Calculated properties

r²SCAN run on rhombohedral Mn2Ni3As [No. 166] finished: logarithmic derivative of the magnetic moment with respect to volume = 0.27, bulk modulus of elasticity = 156 GPa
r²SCAN run on rhombohedral Hf3TaFe8 [No. 160] finished: logarithmic derivative of the magnetic moment with respect to volume = 1.20, bulk modulus of elasticity = 164 GPa; vs measured: Hf3TaFe8 (alloy, P63/mmc): bulk modulus = 247 GPa (synchrotron X-ray diffraction to 10 GPa)
r²SCAN+rVV10 run on Gd6NiTe2 [P-62m] finished: logarithmic derivative of the magnetic moment with respect to volume = 0.12
r²SCAN run on CeIrIn [P-62m] finished: logarithmic derivative of the magnetic moment with respect to volume = 9.59, bulk modulus of elasticity = 108 GPa
r²SCAN run on rhombohedral MgTi2Fe8Ga [No. 160] finished: logarithmic derivative of the magnetic moment with respect to volume = 1.61, bulk modulus of elasticity = 112 GPa
r²SCAN run on hexagonal Sm3Co11B4 [No. 191] (remark: 4f moments left out) finished: logarithmic derivative of the magnetic moment with respect to volume = 1.36, bulk modulus of elasticity = 173 GPa
r²SCAN run on Cr5Mn [Cmmm] finished: logarithmic derivative of the magnetic moment with respect to volume = 1.57, bulk modulus of elasticity = 74.9 GPa
r²SCAN run on orthorhombic Cr2IrB2 [No. 58] finished: logarithmic derivative of the magnetic moment with respect to volume = 1.96, bulk modulus of elasticity = 226 GPa